Computed values

HSE06 gives 6H-perovskite Ba$_3$GdRu$_2$O$_9$ a calculated minimum direct band gap of 1.55 eV.

HSE06 gives PaZrMoO6 (P-31c) a calculated minimum direct band gap of 3.04 eV.

HSE06 predicts that Cu$_6$TeSe$_2$ (No. 15) has a calculated minimum direct band gap of 0.89 eV, a bandgap calculated with spin–orbit coupling (SOC) of 0.51 eV and a calculated E$_g$^dir (with SOC) of 0.87 eV.

HSE06 gives mercury thioindate (HgIn$_2$S$_4$) (No. 227) a calculated minimum direct band gap of 1.69 eV, a bandgap calculated with spin–orbit coupling (SOC) of 1.42 eV and a calculated E$_g$^dir (with SOC) of 1.66 eV. As measured, it has a smallest direct gap of 1.75 eV (optical reflection) and a band gap of 2.0 eV (spinel, 300 K, direct, optical).

HSE06 predicts that BaIrV2O8 (P-3) has a calculated minimum direct band gap of 1.27 eV.

r2SCAN+rVV10 gives Sc$_3$In$_3$HfSe$_8$ (No. 166) a calculated minimum direct band gap of 0.07 eV and a bandgap calculated with spin–orbit coupling (SOC) of 0.00 eV.

HSE06 gives Li3CuGa2Al2Ge8N16 (P1) a calculated minimum direct band gap of 2.71 eV and a bandgap calculated with spin–orbit coupling (SOC) of 2.68 eV.

HSE06 predicts that Ca$_3$LaRhO$_6$ (No. 167) has a calculated minimum direct band gap of 3.85 eV and a bandgap calculated with spin–orbit coupling (SOC) of 3.79 eV.

HSE06 predicts that C$_4$H$_3$Br$_3$N$_2$ (No. 2) has a calculated minimum direct band gap of 4.42 eV and a bandgap calculated with spin–orbit coupling (SOC) of 4.41 eV.

HSE06 gives Rb2LiCl3 (Cmcm) a calculated minimum direct band gap of 6.58 eV and a bandgap calculated with spin–orbit coupling (SOC) of 6.56 eV.

HSE06 gives RbCdI$_3$·H$_2$O (No. 9) a calculated minimum direct band gap of 3.63 eV, a bandgap calculated with spin–orbit coupling (SOC) of 3.29 eV and a calculated E$_g$^dir (with SOC) of 3.29 eV.

HSE06 gives Sr$_3$CaMn$_2$O$_8$ (No. 99) a calculated minimum direct band gap of 2.39 eV.